Computed values

Task: estimate the r²SCAN+rVV10 with HSE06 band edges result for interstitial S in SbPS4 (space group P-1).
Answer: ZPL position for hole capture by a center of charge -2 1.42 eV, relaxation energy for hole capture in charge state -2 0.67 eV, mean phonon energy of the q → q + 1 hole-capture transition with q = -2 15 meV, Huang–Rhys factor (lower bound) for hole capture in the -2 charge state 43.6, classical activation barrier to radiationless hole capture at a centre of charge -2 0.20 eV and luminescence band maximum for radiative capture of a hole by the defect with charge -2 0.74 eV

Q: What does MACE-MPA-0 (machine-learned potential) give for monoclinic Cu₂CdGeSeTe₃ (space group Cm) (-0.75% isotropic strain within the (001) plane) (remark: without LO-TO splitting)?
A: The maximum zone-center phonon frequency (no LO-TO splitting) is 211 cm^-1.

Task: estimate the RPA@r²SCAN result for tetragonal CuInSb (copper indium antimonide) (space group I4mm).
Answer: ΔH_f 0.14 eV atom⁻¹

Q: What does DFT-r2SCAN give for tetragonal Zr-Nb-Ru compound Zr₄NbRu₅ (space group P4/mmm)?
A: The single-crystal elastic constant C11 is 337 GPa, the single-crystal elastic constant C12 is 138 GPa, the single-crystal elastic constant C13 is 130 GPa, the single-crystal elastic constant C33 is 352 GPa, the single-crystal elastic constant C44 is 69.0 GPa and the single-crystal elastic constant C66 is 68.5 GPa.

Task: estimate the r²SCAN-L result for hexagonal Ta₃Ti₂CN₄ (space group P6̄m2) (lattice fixed to that of Ta₃V₂CN₄).
Answer: calculated band gap E_g 0.00 eV

Task: estimate the r²SCAN+rVV10 result for a random mixed crystal of As₂Te₁.₈₈₉Se₁.₁₁₁ (space group C2/m).
Answer: cell volume per atom 27.6 Å^3/atom

Q: What does DFT-r2SCAN give for Ag2CuInF6 (space group P21/c)?
A: The bulk resistivity times mean free path along the axis where the product is largest is 117 ×10⁻¹⁶ Ω m² and the current spin polarization is 70 %.

Task: estimate the DFT-r2SCAN result for tetragonal Ti₃Ge (titanium germanide) (space group I4̄).
Answer: Bader partial charge averaged over Ti sites 0.70 e and Bader partial charge averaged over Ge sites -2.10 e

Q: What does BEEF-vdW give for monoclinic AuPS₂ (space group Pm)?
A: The cell volume per atom is 25.2 Å^3/atom.

Q: What does DD-RSH-CAM give for a silver vacancy in tetragonal AgCd₂AlO₄ (silver cadmium aluminum oxide) (space group I4̄2m) (remark: further charges may be stable)?
A: The (0/-) charge transition level above the VBM is 1.23 eV and the (0/-) charge transition level below the CBM is 1.22 eV.

Q: What does r²SCAN+rVV10 give for a hexagonal AlN (101̄0)/cubic Fe (110) stack (remark: this method missed its lab check)?
A: The clamped-ion relative permittivity of the film in the thickness direction is 4.20.

Q: What does r²SCAN+rVV10 give for monoclinic RbTlBeBr₄ (rubidium thallium beryllium bromide) (space group P2₁/m)?
A: The electron effective mass m* is 1.60 m0.

Task: estimate the PBE0 result for corundum-type Cr₂O₃.
Answer: spin magnetic moment μ_S on the chromium atom 2.42 Bohr magnetons
Measurements on Cr2O3 (R-3c) find an ordered moment of 2.48 μB (for Cr, spherical neutron polarimetry).

Task: estimate the DFT (LDA) result for trigonal SnTaS₃Se (space group P3m1).
Answer: cell volume per atom 20.6 Å^3/atom

Task: estimate the r²SCAN+U result for Cu2F3 (space group Imm2).
Answer: magnetic moment per atom 0.20 Bohr magnetons per atom

Q: What does DFT-r2SCAN give for ZrO(SeO4) (space group C2/c)?
A: The Froehlich coupling parameter of the electron polaron is 4.19, the polaron binding energy E_pol (electron) is 248 meV and the average LO phonon energy is 54 meV.